Computed values

compound, space group, system, method, remark, result, experimental value
AgBiOCl2, Cmcm, "sheet, 1 layer", DFT-LDA, -, surface IP 4.38 eV, -
SrCa3O4, R-3m, "(11-20) surface, 5.2 Å film", DFT (PBE), -, surface IP 3.07 eV, -
TlGaPAs, P3m1, "(11-20) surface, 8.2 Å film", DFT-LDA, -, surface IP 5.20 eV, -
orthorhombic KNbO3(100) slab, -, -, r2SCAN+rVV10, -, surface IP 4.89 eV, -
Hg3AsSe3SI, P63mc, "free-standing 2D crystal, 3 layers", DFT-LDA, doubtful, surface IP 5.01 eV, -
wurtzite CdO(11-20) slab, -, 3.6 Å film, DFT (PBEsol), -, surface IP 6.09 eV, -
InS, -, sheet, r2SCAN+D3(BJ), -, IP 6.70 eV, -
scheelite ThGeO4(001) slab, -, 11.5 Å film, HSE06 hybrid DFT, -, surface IP 7.85 eV, -
GaS, -, "sheet, +1.6% uniaxial strain along a shortest lattice vector", SCAN, -, IP 6.47 eV, -
ordered GaSe0.5S0.5, -, "free-standing 2D crystal, two layers, parallel, S over Se", DFT-LDA, doubtful, IP 5.52 eV, -
BiSbSe3, -, free-standing 2D crystal, r2SCAN meta-GGA, doubtful, IP 5.85 eV, -
BiSbTe3, -, "free-standing 2D crystal, two layers, parallel, Te over Te", r2SCAN+D4, doubtful, IP 5.00 eV, -
BiTeI, -, "Si_Bi in a sheet, under +0.75% of biaxial strain in its plane, 25% Si", r2SCAN meta-GGA, doubtful, IP 5.42 eV, -
LuOCl(0001) slab, R-3m, -, r2SCAN+rVV10, -, surface IP 8.17 eV, -
ZnSiS3(010) slab, Cc, 5.6 Å film, DFT (PBE), -, surface IP 6.35 eV, -
InAl2P3(100) slab, Imm2, 4.0 Å film, DFT (PBEsol), -, surface IP 5.83 eV, -
TlPd2S3(0001) slab, P-3m1, -, r2SCAN+rVV10, -, surface IP 5.14 eV, -
CrBr2Cl, -, free-standing 2D crystal, DFT (PBE), -, IP 6.21 eV, -
ordered BiSbSe0.5TeS1.5, -, free-standing 2D crystal, PBE0@PBE, -, IP 5.90 eV, -
ScTlSe2(11-20) slab, R-3m, 5.8 Å film, DFT (PBEsol), -, surface IP 4.44 eV, -
tungstenite (WS2), P63/mmc, "free-standing 2D crystal, 4 layers", r2SCAN+rVV10, -, surface IP 5.38 eV, "WS2 (R3m): surface ionisation energy = 5.74 eV (film, 1 layer)"
ordered Sc0.75Al0.25N(010) slab, C2/m, 6.2 Å film, DFT (PBEsol), -, surface IP 3.54 eV, -
ordered Sn0.75Ge0.25(11-20) slab, P3m1, "4.5 Å film, hydrogen-capped", PBE+D3(BJ), -, surface IP 5.37 eV, -
Sn2BiNbO6, -, "free-standing 2D crystal, +3.2% biaxial strain in its plane", DFT (PBEsol), -, IP 5.46 eV, -